DFT results

With r²SCAN, we obtain for orthorhombic SrPdH (space group Cmcm, orthorhombic) a formation energy of -0.5 eV/atom.
Calculations on tetragonal CaCd2Ge2 (space group I4/mmm, tetragonal) with r²SCAN+rVV10 yield a formation energy of -0.3 eV/atom.
With r²SCAN, we obtain for SrAlSi2 (space group P-3m1) a magnetic moment of 0.0 μB/atom.
Calculations on a sheet of monoclinic Sn2GeSSe5 (space group Cm, monoclinic) (1 layer) with r²SCAN (remark: doubtful) yield a surface ionization energy of 6.3 eV.
Calculations on monoclinic HgB2S4 (space group P2_1/c, monoclinic) with the RPA on the volume (on PBEsol's orbitals) yield a volume by the RPA of 20.66 Å³ per atom.
With RPBE, we obtain for hexagonal WVN2 (space group P-6m2, hexagonal) a density of states within about 0.2 eV of the Fermi level of 0.517 states/eV per atom and a mean Fermi velocity of 4.105 10⁵ m/s.
With r²SCAN, we obtain for cubic Li2CoSi (space group F-43m, cubic) a formation energy of -0.2 eV/atom.
Calculations on zinc-blende ZnS (space group F-43m) (+3% biaxial strain in the (001) plane) with Stillinger-Weber (force field) yield a volume of 20 Å³/atom. Experiment gives unstrained ZnS (F-43m) a volume of 20.51 Å³/atom (diffraction).
Calculations on Ti4CN3 (space group P4/mmm) with PET-OMAD-S (machine-learned potential) (remark: without LO-TO splitting) yield a highest zone-center phonon of 656 cm-1.
Calculations on 3R-AgRhO2 with r²SCAN+rVV10 yield a theoretical band gap of 0.8 eV. When it is measured, the optical gap is 1.7 eV (the onset of absorption, at an unstated temperature, by diffuse reflectance, on a powder in KBr).
Calculations on orthorhombic TiTaAl2 (space group Pmmm, orthorhombic) with PET-OMat-S (machine-learned potential) yield a lowest optical phonon at the zone centre (negative if imaginary) of 90.81 cm⁻¹.
Calculations on hexagonal LiPo (space group P-6m2, hexagonal) with r²SCAN+rVV10 yield a volume of 28 Å³/atom.
Calculations on tetragonal Ti5OsAs2 (space group I4/mcm, tetragonal) with GGA-PBE yield a volume of 16 Å³/atom.
Calculations on the (010) surface plane of orthorhombic LiInF4 (space group Pbcn, orthorhombic) (5.9 Å film) with PBEsol+D3 (remark: doubtful: it includes the strain energy of another functional's geometry) yield a surface energy of 0.6 J/m2.
Calculations on a Ga-on-Zn substitution (Ga_Zn) (next to 3 Sn and 7 Zn) in orthorhombic Zn3Sn (space group Pmmn, orthorhombic) (16.7% Ga) with RPBE yield a density of states within about 0.4 eV of the Fermi level of 0.366 states/eV per atom.
With EAM (force field), we obtain for PdNi (space group P-3m1) a shear modulus (Hill average) of 48.01 GPa, a Young's modulus (Hill average) of 130.1 GPa, an elastic constant C11 of 230.2 GPa, an elastic constant C12 of 133.9 GPa, an elastic constant C13 of 95.85 GPa and an elastic constant C33 of 234.5 GPa.
Calculations on cubic Rb2GeF6 (space group Fm-3m, cubic) with DD-r²SCANH with spin-orbit coupling yield a theoretical band gap of 13.1 eV.
Calculations on tetragonal Pd2AgCd (space group I4/mmm, tetragonal) with r²SCAN yield a shear modulus of 35 GPa and a Young's modulus of 97 GPa.
Calculations on rhombohedral TlLaO2 (space group R-3m, rhombohedral) with r²SCAN+rVV10 yield a density of 8.22 g/cm³, an energy above competing phases of 116 meV/atom and a cohesive energy of 5.55 eV/atom.
Calculations on orthorhombic NbMn6Ge6 (space group Immm, orthorhombic) with r²SCAN yield a largest atomic moment of 2.46 μB, a magnetisation of 0.88 T, a size of the spin polarisation at Fermi level of 18 % and a lead of parallel spins over the best other order of 33 meV per magnetic atom.
With r²SCAN, we obtain for KPaF6 (space group Fm-3m) a formation energy of -3.8 eV/atom.
Calculations on zincblende BeS (+1.5% uniaxial strain along [111]) with GGA-PBEsol yield a bulk modulus of 94 GPa. Measurements on unstrained BeS (F-43m) find a bulk modulus of 105 GPa.
With r²SCAN+U, we obtain for cubic LaFeO3 (space group Im-3, cubic) a magnetic moment of 0.0 μB/atom. When LaFeO3 (orthorhombic perovskite, Pnma) is measured, the saturation moment per atom is 0.0088 μB (single crystal, in a saturating field, weak ferromagnetic moment of canted antiferromagnet, bulk).
Calculations on rhombohedral SrSn2P2 (space group R-3m, rhombohedral) with HSE06+D3 yield a density of 5.25 g/cm³ and an energy above competing phases of -39 meV/atom.
Calculations on tetragonal Ti6Nb7Mo3Cu2 (space group P4mm, tetragonal) with r²SCAN yield a formation energy of 0.0 eV/atom.
With GGA-PBE, we obtain for the (100) surface plane of orthorhombic Si2C (space group Imm2, orthorhombic) (8.1 Å film) a surface energy of 1.6 J/m2.
With GGA-PBEsol, we obtain for alpha-LiH2N (space group I-4, tetragonal) a lowest optical phonon at the zone centre (negative if imaginary) of 115.9 cm⁻¹, a mean electronic relative permittivity of 2.823, a long-wavelength refractive index (mean over directions) of 1.680 and a birefringence (extraordinary less ordinary index) of 0.019.
With r²SCAN, we obtain for monoclinic Th(SO4)F2 (space group C2/c, monoclinic) a magnetic moment of 0.0 μB/atom.
With HSEsol, we obtain for trigonal SrLu2ZnO5 (space group P3m1, trigonal) a theoretical least direct gap of 4.05 eV, a density of 8.06 g/cm³ and an energy above competing phases of 160 meV/atom.
Calculations on monoclinic ZnMnFe4O8 (space group Cm, monoclinic) with r²SCAN+U yield a density of 5.15 g/cm³ and an energy above competing phases of 40 meV/atom. Experimentally, Mn0.5Zn0.5Fe2O4 (alloy, spinel, Fd-3m) has a density of 5240.5 kg/m³ (powder, nanostructure, X-ray density, nanocrystalline, nominal composition, secondary Fe2O3 phase present, X-ray diffraction).
Calculations on monoclinic Ra2AcTaO6 (space group C2/m, monoclinic) with r²SCAN yield a volume of 17 Å³/atom.
With PET-OMat-S (machine-learned potential), we obtain for trigonal In4BSc3N8 (space group P3m1, trigonal) (remark: without LO-TO splitting) a highest zone-center phonon of 1141 cm-1.